Computed values

Sr2Ir5Zn12 (space group R-3m) was studied in r2SCAN, where its Sr-4d N(EF) per eV per Sr atom equals 0.87, its Ir-5d N(EF) per eV per Ir atom equals 0.94 and its Zn-3d N(EF) per eV per Zn atom equals 0.015.
Within r2SCAN, Sc6Ni16Si7 (space group Fm-3m) is found to have a ΔEf of -0.8 eV per atom.
amorphous Zn65Mg21Ga7W7 oxide was studied in r2SCAN+rVV10 (remark: a learned potential made the glass), where its mean Born effective charge of gallium equals 2.81 e, its mean Born effective charge of magnesium equals 2.06 e, its mean Born effective charge of oxygen equals -2.01 e, its mean Born effective charge of tungsten equals 5.42 e and its mean Born effective charge of zinc equals 2.09 e.
Within r2SCAN+SOC, mobile electrons in diyttrium trichloride (Y2Cl3) (space group C2/m) (remark: The undoped crystal's own electrons and holes change the coefficient by 10 μV/K or more up to 10¹⁸ per cm³ at 600 K and up to 10¹⁹ at 900 K, and the second set's often at heavier doping and lower temperature too. Those values hang on the gap, and on giving electrons and holes the same relaxation time. r2SCAN usually makes a gap too narrow. HSE06 gives these bands a gap of 1.22 eV) is found to have a thermoelectric power (TEP) at 600 K with doping of 1e+18 per cubic centimetre of -692 μV/K, a thermoelectric power (TEP) at 600 K with doping of 1e+19 per cubic centimetre of -522 μV/K, a thermoelectric power (TEP) at 600 K with doping of 1e+20 per cubic centimetre of -327 μV/K and a thermoelectric power (TEP) at 600 K with doping of 1e+21 per cubic centimetre of -154 μV/K.
Zr6FeCu5 (space group Immm) was studied in PET-OMat-S (machine-learned potential), where its ΔEf equals -0.1 eV per atom.
Within r2SCAN+rVV10 shifted to the HSE06 gap, Cs6H5F (space group C2/m) is found to have an optical absorption edge at 1 μm⁻¹ (direct transitions only) of 3.53 eV, a calculated onset–gap separation (E_onset − E_gap) of 0.02 eV, an optical absorption edge at 10 μm⁻¹ (direct transitions only) of 4.24 eV, a direct absorption coefficient at 589 nm of 0.00 per μm and a limiting efficiency of a 0.5-micrometre-thick solar cell based on the direct absorption spectrum of 1.1 %.
zinc metatitanate (ZnTiO3) (space group Imma) was studied in a hybrid's calculation of manganese's light (HSE06 ΔSCF on r2SCAN+U's structure, scaled to measurement), where its Mn²⁺ emission energy equals 2.34 eV.
Within r2SCAN+rVV10 with HSE06 band edges, a nickel-for-indium substitution (Ni_In) in HgIn4P4S (space group R3m) (3a position (0, 0, 0.4), optimal growth conditions for forming this defect) is found to have a formation energy E_f of the defect with charge +1 for a Fermi level at the top of the valence band of 2.21 eV, a formation energy E_f of the defect with charge 0 for a Fermi level at the top of the valence band of 2.39 eV, a formation energy E_f of the defect with charge -1 for a Fermi level at the top of the valence band of 2.96 eV, a formation energy E_f of the defect with charge -2 for a Fermi level at the top of the valence band of 4.23 eV and a formation energy E_f of the defect with charge -3 for a Fermi level at the top of the valence band of 6.12 eV.
Within r2SCAN, LaMn2Rh3 (space group P6/mmm) is found to have an ε″ (interband, 3 eV) of 15 and an ε″ (interband, 5 eV) of 7.4.
C11H13NO (space group P21) was studied in r2SCAN+rVV10, where its occupation n_2p per C atom equals 2.8, its centre of gravity of the occupied C 2p states with respect to the top of the valence band equals -4.54 eV, its occupation n_1s per H atom equals 0.7, its centre of gravity of the occupied H 1s states with respect to the top of the valence band equals -4.98 eV, its occupation n_2p per O atom equals 4.7 and its centre of gravity of the occupied O 2p states with respect to the top of the valence band equals -2.57 eV.
Within r2SCAN+rVV10, C24H34N4O6 (space group P-1) is found to have a hole effective mass mh* at 3° from [010] of 1.4 m_e and a hole effective mass at 4° from the normal to the bc plane of 4.9 m_e.
SrY2Sn9 (space group P4/mmm) was studied in r2SCAN, where its volume equals 27 Å3/atom.